[HSEsol] germanium ditelluride [Pna21, no. 33]: volume = 32.8 Å³/atom
[r²SCAN+rVV10] MgPtSn [F-43m]: volume = 20.6 Å³/atom
[GFN1-xTB (tight binding)] zinc-blende GaAs [F-43m], +3% biaxial strain in the (111) plane: volume = 25.1 Å³/atom; vs measured: unstrained GaAs (F-43m): volume 22.59 Å³/atom (diffraction)
[r2SCAN meta-GGA] ScHf4Ga4Sb [Pmmn, no. 59]: volume = 19.8 Å³/atom
[r²SCAN+U] beta2-Na2UF6: volume = 12.7 Å³/atom; vs measured: Na2UF6 (P3): volume 13.01 Å³/atom (diffraction)
[vdW-DF-cx] hexagonal NiSe [P63/mmc], +2% biaxial strain in the (11-20) plane: volume = 15.6 Å³/atom; vs measured: unstrained NiSe (P63/mmc): volume 15.51 Å³/atom (diffraction)
[r2SCAN meta-GGA] thallium bismuth selenide [R-3m, no. 166]: volume = 30.2 Å³/atom
[r²SCAN+rVV10] Zr2CuSb3 [P-4m2, no. 115]: volume = 21.9 Å³/atom; vs measured: volume 22.51 Å³/atom (diffraction)